First-principles data

r2SCAN gives Lu4N2S3 in C2/m a Lu 5d electron count per atom (filled states) of 1.5, a VBM-referenced center of mass of the occupied Lu 5d partial DOS of -2.46 eV, a Lu 4f electron count per atom (filled states) of 14, a VBM-referenced center of mass of the occupied Lu 4f partial DOS of -3.47 eV, a N 2p electron count per atom (filled states) of 4.1 and a VBM-referenced center of mass of the occupied N 2p partial DOS of -1.59 eV. r2SCAN gives Ag2F3 in C2/c a stiffness matrix element C46 of -1.8 GPa. r²SCAN+rVV10 predicts that BaAuSn in P63/mmc has a ΔEf of -0.8 eV atom⁻¹. r2SCAN predicts that TiCoPt6 in P4/mmm has an unscreened Drude plasma frequency ħω_p of 4.60 eV, a lowest bare plasma energy over all polarisations of 4.51 eV, a solar absorptance of an opaque sample of 35 %, a visible transmittance T_vis at a film thickness of 10 nm of 9 %, a spectral width of the indefinite-permittivity range of 0.00 eV and an interband ε2 averaged over 800–2500 nm of 42. In the lab, unstrained Ba2InO3F (P4/nmm) shows a band gap of 4.28 eV (powder, diffuse reflectance). v2-sregTM predicts that Ba2InO3F in P4/nmm ((001) biaxial strain, ε = -1%) has a calculated band-gap energy of 2.5 eV. r²SCAN+rVV10 gives Tl5NbS4Cl2 in Amm2 a Nb-site Vzz of 0.79 ×10²¹ V/m², a Nb-site field-gradient asymmetry parameter of 0.19, a size of the Nb NMR quadrupolar coupling CQ of 6.13 MHz, a max. NQR freq. (Nb) of 1.02 MHz, a Cl-site Vzz of -2.81 ×10²¹ V/m² and a Cl-site field-gradient asymmetry parameter of 0.38. r2SCAN predicts that Zr3Ir2Zn in Pmma has a plasma energy of 2.95 eV, an rms electron group velocity at EF of 4.00 ×10⁵ m/s, a product of resistivity and mean free path of 24.5 ×10⁻¹⁶ Ω m², a lowest Drude plasma frequency of 2.45 eV, a plasma frequency along the direction where it is highest of 3.53 eV and a resistivity scaling figure of merit ρλ for the best axis of 18.6 ×10⁻¹⁶ Ω m². PBEsol gives SrZrPbO5 in P-1 a lowest zone-centre optic mode frequency (negative when imaginary) of -46.07 cm^-1.